Q: What does r2SCAN meta-GGA give for SrGaBO4 (space group Pnma)?
A: The hole conductivity effective mass (directional harmonic mean) is 1.956 m0.

Q: What does r2SCAN meta-GGA give for tetragonal Pd6Pt2Zr (space group P42/mnm)?
A: The E_form is -0.48 eV/atom.

Q: What does r2SCAN+SOC give for electrons in orthorhombic calcium difluoride?
A: The thermopower S with 1e+18 carriers/cm³ at 600 K is -590 μV K⁻¹, the thermopower S with 1e+19 carriers/cm³ at 600 K is -394 μV K⁻¹, the thermopower S with 1e+20 carriers/cm³ at 600 K is -218 μV K⁻¹ and the thermopower S with 1e+21 carriers/cm³ at 600 K is -85 μV K⁻¹.

Task: estimate the r2SCAN meta-GGA result for Ta3SiC2 (space group P63/mmc).
Answer: hyperbolic spectral bandwidth Δ(ħω) 0.00 eV and absorptive part ε2 of the interband dielectric function averaged from 800 to 2500 nm 50

Q: What does r2SCAN+rVV10 give for tetragonal P4SiSr4 (space group P42/nmc)?
A: The modulus of rigidity (G) is 32.8 GPa, the Young's modulus is 81.6 GPa, the Poisson ratio is 0.24, the density ρ is 3.49 g/cc, the B is 53.2 GPa and the Ranganathan–Ostoja-Starzewski anisotropy index is 0.20.

Q: What does r2SCAN meta-GGA give for a (101) slab of β-yttrium(III) fluoride (outermost layer F, subsurface F)?
A: The position of filled surface states above the valence band edge is 0.53 eV, the offset of the empty surface band minimum below the bulk CBM is 0.45 eV and the scalar surface stress ½ Tr f (positive if tensile) is 2.1 N/m.

Task: estimate the HSE06+SOC result for holes in löllingite-type ruthenium diarsenide.
Answer: thermopower S with 1e+18 carriers/cm³ at 300 K 481 μV K⁻¹, thermopower S with 1e+19 carriers/cm³ at 300 K 289 μV K⁻¹, thermopower S with 1e+20 carriers/cm³ at 300 K 137 μV K⁻¹ and thermopower S with 1e+21 carriers/cm³ at 300 K 67 μV K⁻¹

Q: What does r2SCAN+U give for Tl2Co3RuF12 (space group C2/m)?
A: The volume per atom is 16.3 Å³/atom.

Q: What does r2SCAN+rVV10 give for tetragonal AuK5O2Po (space group P4/mmm)?
A: The Vzz at the Po nucleus is 11.4 ×10²¹ V/m², the Po quadrupolar asymmetry parameter ηQ is 0.00, the Vzz at the O nucleus is 10.8 ×10²¹ V/m², the O quadrupolar asymmetry parameter ηQ is 0.00, the unsigned quadrupole coupling constant (QCC) of O is 6.68 MHz and the position of the highest-frequency peak in the oxygen NQR spectrum is 2.00 MHz.

In experiments on B2FeMn (alloy, Pnma), the saturation moment per atom is 0.6816 μB (magnetometry).
Q: What does r2SCAN meta-GGA give for orthorhombic B2FeMn (space group Amm2)?
A: The magnetic moment is 1.10 μB per atom.

Experimentally, Ag2HgS4Sn (Pmn21) has a band gap of 1.32 eV (wurtzite-stannite).
Q: What does G0W0 with spin-orbit coupling give for wurtzite-stannite Ag2HgS4Sn?
A: The calculated band gap Eg is 0.94 eV.

Task: estimate the DFT (PBEsol) result for rhombohedral CaINSr (space group R3m).
Answer: lowest Γ-point phonon frequency excluding acoustic modes (imaginary reported as negative) 70.76 cm⁻¹

Task: estimate the DFT-LDA result for the V_Ag× defect (site 4 of 4) in tetragonal AgAl (space group I4mm) (24-atom cell).
Answer: mean density of states in a window of roughly ±0.4 eV centred on EF 0.372 states/eV per atom

Task: estimate the r2SCAN meta-GGA result for hexagonal Ge2Ir3La (space group P6/mmm).
Answer: wavenumber of the most intense Raman band 218 cm⁻¹

Q: What does r2SCAN+rVV10 give for monoclinic Ga5I6Tl (space group C2/m)?
A: The minimum Ga–I interatomic distance is 3.19 Å and the minimum Tl–I interatomic distance is 3.39 Å.

Q: What does HSE06 hybrid DFT give for the (11-20) surface of HgAsP (space group R3m) (10.2 Å film)?
A: The surface electron affinity (EA) is 4.44 eV.

Q: What does r2SCAN+U and HSE06 give for tetragonal BaCoCuO5Y (space group P4mm)?
A: The position of the strongest infrared absorption band is 334 cm⁻¹, the maximum IR mode intensity is 1644 km/mol, the total infrared absorption intensity is 6517 km/mol and the highest polar LO phonon frequency is 666 cm⁻¹.

Task: estimate the HSE06 hybrid DFT result for tetragonal Ag2HfTe4Zn (space group I-42m).
Answer: calculated direct band gap 1.690 eV and hole conductivity effective mass (directional harmonic mean) 0.828 m0

Q: What does HSE06 hybrid DFT give for trigonal CoFeNi4 (space group P3m1)?
A: The E_form is -0.07 eV/atom.

Q: What does r2SCAN meta-GGA give for CuIr2O5 (space group P21)?
A: The E_form is -0.83 eV/atom.

Task: estimate the r2SCAN+D3(BJ) result for monoclinic BeBrCl2Cs (space group Cc).
Answer: static relative permittivity 5.2

Task: estimate the HSE06 hybrid DFT result for a nearest-neighbor Be_C–P_C pair in diamond (carbon).
Answer: complex binding energy (Fermi level at the valence band maximum, energy released on pairing) 1.61 eV, complex binding energy (Fermi level in the middle of the gap, energy released on pairing) 2.04 eV, complex binding energy (Fermi level at the conduction band minimum, energy released on pairing) 1.56 eV and complex binding energy (neutral defects, energy released on pairing) 5.32 eV

Q: What does r2SCAN meta-GGA give for cubic Dy4Ga12Ni (space group Im-3m)?
A: The imaginary part of the dielectric constant due to interband transitions at 3 eV is 18 and the imaginary part of the dielectric constant due to interband transitions at 5 eV is 7.3.

Task: estimate the r2SCAN meta-GGA result for tetragonal Ga8Zn (space group I4/mmm).
Answer: bare intraband plasma frequency ħω_p 10.65 eV, minimum principal-axis bare plasma energy ħω_p,min 10.60 eV, lowest plasmon energy ħω_pl 13.71 eV, localized surface plasmon resonance quality factor −ε1/ε2 at 633 nm 3.4, total solar absorptance of an opaque surface 7 % and luminous transmittance of a 10 nm thick film 8 %